When CuAuNb2S4 (P-3m1) is calculated with DFT-r2SCAN, the energy above hull (E_hull) is 56 meV per atom, the energy of cohesion is 4.94 eV per atom, the volumetric mass density is 6.49 g/cm3 and the formation energy per atom including spin-orbit coupling is -0.933 eV per atom.

We ran DFT-HSE06 on Pb4S6SeSn3 (Cm) and found that its theoretical band gap Eg is 0.23 eV.

We ran DFT-r2SCAN on amorphous HfO2 covered by Ca3Ir (remark: a learned potential made the glass; this method failed a lab check: effective work function on HfO₂) and found that its EWF is 3.22 eV.

When a substitutional vanadium impurity at the Mg site in B2C2Mg (Cmce) (Wyckoff position 8d at (0.15, 0, 0)) is calculated with r2SCAN with HSE06 band edges, the no. of unpaired e⁻ (charge +2) is 1, the no. of unpaired e⁻ (charge +1) is 2, the no. of unpaired e⁻ (charge 0) is 3 and the no. of unpaired e⁻ (charge -1) is 2.

We ran DFT-r2SCAN on Ca2CuIn intermetallic (P4/mmm) (remark: metallic, and in good metals electrons carry most of the heat) and found that its B/G is 1.75, its longitudinal speed of sound is 4.04 km s⁻¹, its shear wave velocity is 2.30 km s⁻¹, its average sound velocity is 2.56 km s⁻¹, its Debye temperature is 260 K and its lower limit of lattice thermal conductivity is 0.56 W/m·K.

We ran DFT-r2SCAN on the (111) surface of TbMgCo4 intermetallic (F-43m) (top layer Tb, then 3 Co) and found that its workfunction is 2.32 eV.

When Cu_{i} in ordered Ge0.75Si0.25O2 (P3221) is calculated with r2SCAN, against HSE06's band edges, the donor energy level below the bottom of the conduction band is 0.86 eV and the ionization energy of the deepest defect level, measured from the nearer band edge is 1.74 eV.

When Be12Cu8Sc4Zn3Zr2(11-2) surface (C2/m) is calculated with DFT-r2SCAN, the γ_surf is 2.01 J/m2.

When electron carriers in AsBaO6V (P21/c) is calculated with HSE06 with spin–orbit coupling (remark: The electrons are so heavy that they may hop rather than move in bands, which the calculation assumes), the max. power factor/τ (T = 300 K) is 4.7 ×10¹⁰ W/(m K² s), the max. power factor/τ (T = 600 K) is 3.4 ×10¹⁰ W/(m K² s) and the max. power factor/τ (T = 900 K) is 2.7 ×10¹⁰ W/(m K² s).

We ran DFT-HSE06 on CrO6Pb2Sb (C2/m) and found that its orientationally averaged effective hole mass (harmonic average) is 1.280 mₑ and its maximum atom-resolved spin moment is 2.607 μB.

When CaAgZn4 intermetallic (F-43m) is calculated with DFT-r2SCAN, the Im ε_inter at ħω = 0.5 eV is 30, the Im ε_inter at ħω = 0.75 eV is 75, the Im ε_inter at ħω = 1 eV is 72, the Im ε_inter at ħω = 1.25 eV is 33, the Im ε_inter at ħω = 1.5 eV is 36 and the Im ε_inter at ħω = 2 eV is 29.

When a-Sb43Se25Te21Ge11 is calculated with r2SCAN+rVV10 (remark: a learned potential made the glass), the mean Born effective charge (BEC) on germanium atoms is 2.02 e, the mean Born effective charge (BEC) on antimony atoms is 2.02 e, the mean Born effective charge (BEC) on selenium atoms is -2.49 e and the mean Born effective charge (BEC) on tellurium atoms is -2.06 e.

We ran DFT-r2SCAN on MgPtTeO6 (P-31c) and found that its high-frequency dielectric constant ε∞ is 4.57, its ε0 − ε∞ is 4.94, its refractive index is 2.14, its birefringence Δn is 0.436, its reflectance in the transparent region below the gap is 0.131 and its electronic polarizability αe is 13.2 Å³ per formula unit.

We ran HSE06 with spin–orbit coupling on Ga2SnTe (I-42d) and found that its ratio of a-axis electrical conductivity to relaxation time at 300 K without doping is 1.8e-05 ×10¹⁸ per Ω m s, its ratio of a-axis electrical conductivity to relaxation time at 600 K without doping is 0.011 ×10¹⁸ per Ω m s, its ratio of a-axis electrical conductivity to relaxation time at 900 K without doping is 0.13 ×10¹⁸ per Ω m s, its intrinsic c-axis conductivity normalised by the relaxation time τ at 300 K is 1.9e-05 ×10¹⁸ per Ω m s, its intrinsic c-axis conductivity normalised by the relaxation time τ at 600 K is 0.012 ×10¹⁸ per Ω m s and its intrinsic c-axis conductivity normalised by the relaxation time τ at 900 K is 0.14 ×10¹⁸ per Ω m s.

When Cmcm Ta3N5(110) on P63mc InN(10-10) is calculated with r2SCAN+rVV10, the ideal work of separation (W_sep) is 2.45 J/m2, the minimum interfacial distance is 2.05 Å and the interfacial dipole energy is 0.801 eV.

We ran DFT-r2SCAN on MgPt2Zn2 (P4/mbm) and found that its unscreened Drude plasma frequency ħω_p is 5.79 eV, its lowest unscreened intraband plasma energy over electric-field directions is 5.04 eV, its lowest plasmon excitation energy is 14.62 eV, its localised surface plasmon Q factor (−ε1/ε2) for 633 nm light is 0.63, its percentage of solar radiation absorbed by an opaque slab is 37 % and its visible transmittance T_vis at a film thickness of 10 nm is 35 %.

When the cesium potassium zinc chloride Cs3KZn2Cl8 (P-3m1) is calculated with r2SCAN+rVV10, the absolute value of the nuclear quadrupole coupling constant of zinc is 10.6 MHz and the position of the highest-frequency peak in the zinc NQR spectrum is 3.19 MHz.

When Y2Ru3Pt intermetallic (R-3m) is calculated with DFT-r2SCAN, the DOS at the Fermi level (SOC included) is 0.56 per eV per atom and the binding energy per atom relative to free atoms (SOC included) is 5.83 eV per atom.

When the strontium calcium gallium oxide SrCaGa4O8 (Imm2) is calculated with DFT-r2SCAN, the cell volume per atom is 13.5 Å^3/atom.

Experimentally, Sc2Al (P63/mmc) has a = 4.888, c = 6.166 Å (Ni2In type, powder, X-ray diffraction). We ran revTPSS on Sc2Al (P63/mmc) and found that its cell parameter a is 4.871 Å and its c-axis lattice parameter is 6.114 Å.

We ran a dielectric-dependent hybrid with spin–orbit coupling on the K0.5Ag0.5Nb0.75Sb0.25O3–PbTiO3 heterointerface on a (001) SrTiO3 substrate (remark: this method failed a lab check: barrier for electrons) and found that its barrier height for electrons going from the first layer to the second layer is 0.382 eV.

Experimentally, KTaN2 (Pbca) has a band gap of 2.5 eV (powder, diffuse reflectance). We ran DFT-HSE06 on the potassium tantalum nitride KTaN2 (I-42d) and found that its theoretical smallest direct gap is 3.689 eV.

When C10H10AgN3O5 (P-1) is calculated with r2SCAN+rVV10 shifted to the HSE06 gap, the energy at which direct absorption first reaches 1 per micrometre is 4.03 eV, the theoretical absorption onset relative to the band gap is 0.10 eV, the energy at which direct absorption first reaches 10 per micrometre is 4.79 eV, the optical absorption coefficient for vertical transitions at a wavelength of 589 nm is 0.00 per μm and the ideal solar cell efficiency for a 0.5 μm thick absorber with direct absorption only is 0.0 %.

We ran r2SCAN+U on the iron chromium vanadium oxide FeCrV4O12 (C2) and found that its principal EFG component Vzz at the Fe site is -5.97 ×10²¹ V/m², its EFG asymmetry parameter η at the Fe site is 0.75, its principal EFG component Vzz at the Cr site is 2.38 ×10²¹ V/m², its EFG asymmetry parameter η at the Cr site is 0.01, its absolute value of the nuclear quadrupole coupling constant of chromium is 8.64 MHz and its position of the highest-frequency peak in the chromium NQR spectrum is 4.32 MHz.